Computed values

When 2H-LiTaSe₂ is calculated with r2SCAN+rVV10, quasi-harmonic to first order, at constant pressure, with the electrons' part, if any, the Cp(300 K) from r2SCAN is 93.2 J/(mol K).

We ran r2SCAN, quasi-harmonic to first order, at constant pressure, with the electrons' part, if any on Rb₈Sr₆Lu₆SnTe₇O₄₂ [R3̄] and found that its Cp(300 K) from r2SCAN is 1428 J/(mol K).

When Dy3SnSe2 [Immm] is calculated with r2SCAN+rVV10, quasi-harmonic to first order, at constant pressure, with the electrons' part, if any, the Cp(300 K) from r2SCAN is 148.2 J/(mol K).

When scheelite strontium tungstate (SrWO4) is calculated with r2SCAN, quasi-harmonic to first order, at constant pressure, with the electrons' part, if any, the Cp(300 K) from r2SCAN is 115.8 J/(mol K). Measurements on it find a heat capacity of 31.413 cal/(mol K) (298 K).

When Fe5GaGe2 [I4/mmm] is calculated with r2SCAN, quasi-harmonic to first order, at constant pressure, with the electrons' part, if any, the Cp(300 K) from r2SCAN is 193.6 J/(mol K).

When calcium orthovanadate (Ca3V2O8) [C2/c] is calculated with r2SCAN, quasi-harmonic to first order, at constant pressure, with the electrons' part, if any, the Cp(300 K) from r2SCAN is 251 J/(mol K). Measurements on Ca3V2O8 (R3c) find a heat capacity of 60.29 cal/(mol K) (298 K).

When chrysoberyl (beryllium aluminate) (BeAl2O4) is calculated with r2SCAN, quasi-harmonic to first order, at constant pressure, with the electrons' part, if any, the Cp(300 K) from r2SCAN is 105.7 J/(mol K). As measured, BeAl2O4 (Pnma) has a heat capacity of 25.4 cal/(mol K) (273 to 373 K).

We ran r2SCAN, quasi-harmonic to first order, at constant pressure, with the electrons' part, if any on Zn3BeSi2O8 [R3] and found that its Cp(300 K) from r2SCAN is 234 J/(mol K).

When Mn₂CrO₄ [C2/c] is calculated with r2SCAN, quasi-harmonic to first order, at constant pressure, with the electrons' part, if any, the Cp(300 K) from r2SCAN is 133.7 J/(mol K).

When Sc₃MgRu₂ [P4/mmm] is calculated with r2SCAN, quasi-harmonic to first order, at constant pressure, with the electrons' part, if any, the Cp(300 K) from r2SCAN is 143.4 J/(mol K).

We ran r2SCAN, quasi-harmonic to first order, at constant pressure, with the electrons' part, if any on Y₃Th₆N₈ [P3̄1m] and found that its Cp(300 K) from r2SCAN is 386 J/(mol K).

When YCu2Ge2 [I4/mmm] is calculated with r2SCAN, quasi-harmonic to first order, at constant pressure, with the electrons' part, if any, the Cp(300 K) from r2SCAN is 122.0 J/(mol K).

When Sc₈O [P3̄m1] is calculated with r2SCAN, quasi-harmonic to first order, at constant pressure, with the electrons' part, if any, the Cp(300 K) from r2SCAN is 216.0 J/(mol K).

When Hf₂Ti₂Al₃ [P6/mmm] is calculated with r2SCAN, quasi-harmonic to first order, at constant pressure, with the electrons' part, if any, the Cp(300 K) from r2SCAN is 161.7 J/(mol K).

We ran r2SCAN, quasi-harmonic to first order, at constant pressure, with the electrons' part, if any on MnPt₇ [Fm3̄m] and found that its Cp(300 K) from r2SCAN is 204.0 J/(mol K).

We ran r2SCAN, quasi-harmonic to first order, at constant pressure, with the electrons' part, if any on DyYbMg₆ [P4/mmm] and found that its Cp(300 K) from r2SCAN is 196.8 J/(mol K).

We ran r2SCAN, quasi-harmonic to first order, at constant pressure, with the electrons' part, if any on B2 TiRu [Pm3̄m] and found that its Cp(300 K) from r2SCAN is 46.2 J/(mol K).

We ran r2SCAN, quasi-harmonic to first order, at constant pressure, with the electrons' part, if any on MgGeP2 [I-42d] and found that its Cp(300 K) from r2SCAN is 87.2 J/(mol K).

We ran r2SCAN, quasi-harmonic to first order, at constant pressure, with the electrons' part, if any on HfZrCu₂ [P1] and found that its Cp(300 K) from r2SCAN is 99.6 J/(mol K).

We ran r2SCAN, quasi-harmonic to first order, at constant pressure, with the electrons' part, if any on titanium silicon carbide MAX phase (Ti3SiC2) and found that its Cp(300 K) from r2SCAN is 113.4 J/(mol K). Experiment gives Ti3SiC2 (P63/mmc) a heat capacity of 110 J/(mol K) (polycrystal, 295 K).

When Mg₆Ni₁₆Ge₇ [Fm3̄m] is calculated with r2SCAN, quasi-harmonic to first order, at constant pressure, with the electrons' part, if any, the Cp(300 K) from r2SCAN is 696 J/(mol K).

When Cu6Sn5 [C2/c] is calculated with r2SCAN, quasi-harmonic to first order, at constant pressure, with the electrons' part, if any, the Cp(300 K) from r2SCAN is 277 J/(mol K). Experiment gives it a heat capacity of 278.9 J/(mol K) (polycrystal, 295 K, differential scanning calorimetry).

We ran r2SCAN, quasi-harmonic to first order, at constant pressure, with the electrons' part, if any on Sc₆IrO₁₂ [R3̄] and found that its Cp(300 K) from r2SCAN is 363 J/(mol K).

We ran r2SCAN, quasi-harmonic to first order, at constant pressure, with the electrons' part, if any on Na₆Ag₇ [R3̄m] and found that its Cp(300 K) from r2SCAN is 330 J/(mol K).